## TiC$_{3}$O$_{8}$ in C2, no. 5
r²SCAN results
computed min. direct gap: 2.985 eV

## indium(II) sulfide in Pnnm, no. 58, sheared by +4.5% between the [100] and [001] axes
B3LYP results
computed min. direct gap: 2.897 eV
measured: unstrained InS (Pnnm): smallest direct gap 2.44 eV (single crystal, 300 K, optical measurements)

## wurtzite carborundum, +4.5% biaxial strain in (10$\bar{1}$0), no Poisson relaxation
HSE06@PBE results
computed min. direct gap: 4.837 eV
measured: unstrained SiC (cubic, F-43m): smallest direct gap 6.0 eV (300 K)

## cubic dirubidium selenide
GW (G0W0 from PBEsol) results
computed min. direct gap: 3.712 eV

## rutile GeO2 in P42/mnm, +4.5% shear strain between [100] and [001]
HSE06@PBE results
computed min. direct gap: 2.950 eV
measured: unstrained GeO2 (rutile, P42/mnm): band gap 4.6 eV (single crystal, spectroscopic ellipsometry)

## B3 aluminium arsenide, at 1 GPa
HSE results
computed min. direct gap: 2.983 eV
measured: AlAs (zincblende, F-43m) at ambient pressure: smallest direct gap 3.03 eV (300 K, excitonic gap, high impurity content, photoluminescence)

## rocksalt sodium bromide in Fm$\bar{3}$m, no. 225, at 0.5 GPa
DFT-LDA results
computed min. direct gap: 3.934 eV
measured: NaBr (Fm-3m) at ambient pressure: band gap 7.7 eV (single crystal)

## griceite (lithium fluoride), at 6 GPa
HSE results
computed min. direct gap: 12.32 eV
measured: LiF (rock salt, Fm-3m) at ambient pressure: band gap 13.7 eV (mostly low-temperature values)